crystal  symmetry  system  functional  calculated bandgap [eV]  experimental value
ZrHTeI  R3m  -  HSE06 hybrid DFT  1.84  -
orthorhombic AlZnSbTe  Pmn21, orthorhombic  -  HSE06 hybrid DFT  2.13  -
HfNbTaTiC4  P-1  -  HSE12+SOC  0.00  -
trigonal CrNa3Cl6  P-31c, trigonal  -  r2SCAN+U  3.08  -
monoclinic CsHI2  C2/c, monoclinic  -  HSE06 hybrid DFT  4.90  -
Li5Fe3O2F10  P1  -  r2SCAN+U  1.77  -
NaCl-type cesium iodide  -  -  r2SCAN meta-GGA  4.46  CsI (Pm-3m): band gap = 6.2 eV
AgGaSe2O8  C2/m  on the lattice of AgAlSe2O8  DD-PBE0  4.47  -
orthorhombic Si2CN4  Aea2, orthorhombic  uniaxial ε_[010] = +1%, ε⊥ = 0  DFT (PBEsol)  4.28  -
tetragonal AgK2Cl4  P4/mmm, tetragonal  -  HSE06 hybrid DFT  1.65  -
orthorhombic ordered V3Mo0.5W1.5  Amm2, orthorhombic  in the unit cell of Nb6MoW3  r2SCAN meta-GGA  0.00  -
hexagonal ordered Hf0.5Zr0.5B2  P6/mmm, hexagonal  biaxially strained by -3% in the (10-10) plane  HISS  0.00  -
tetragonal SnSr2Sb2  P4/mbm, tetragonal  -  HSE06 hybrid DFT  0.00  -
orthorhombic C8H20N2O2Sn  Aea2, orthorhombic  -  HSE06 hybrid DFT  4.61  -
monoclinic PdNiKBr6  C2, monoclinic  -  r2SCAN+U+rVV10  0.50  -
MoN2F4  P-1  at 2 GPa  rVV10  0.00  -
trigonal Fr3KSe2O6  P-3m1, trigonal  -  HSE06 hybrid DFT  5.38  -
full-Heusler SnHfRu2  -  -  rev-vdW-DF2  0.00  -
bismuthinite (bismuth sulfide)  Pnma, orthorhombic  after r2SCAN+rVV10 structural relaxation  an optimally tuned hybrid with spin-orbit coupling  1.42  band gap = 1.3 eV (orthorhombic)
monoclinic strontium aluminate  -  (010) plane strained biaxially by -1.5%, remaining dimensions unchanged  DFT (PBEsol)  4.33  unstrained SrAl2O4 (P21): band gap = 6.5 eV
delafossite silver aluminate  R-3m, rhombohedral  uniaxial ε_[1-100] = -2.4%, ε⊥ = 0  DFT (PBEsol)  1.48  unstrained AgAlO2 (3-layer polytype, R-3m): band gap = 3.2 eV (powder, diffuse reflectance)
alpha-strontium metatantalate  -  -  r2SCAN0  5.99  band gap = 4.4 eV (powder, diffuse-reflection absorption spectroscopy)
monoclinic Be2ZnTe3  Cc, monoclinic  -  HSE06 hybrid DFT  2.77  -
monoclinic Ta4Sc2C3P3  C2/c, monoclinic  -  r2SCAN meta-GGA  0.00  -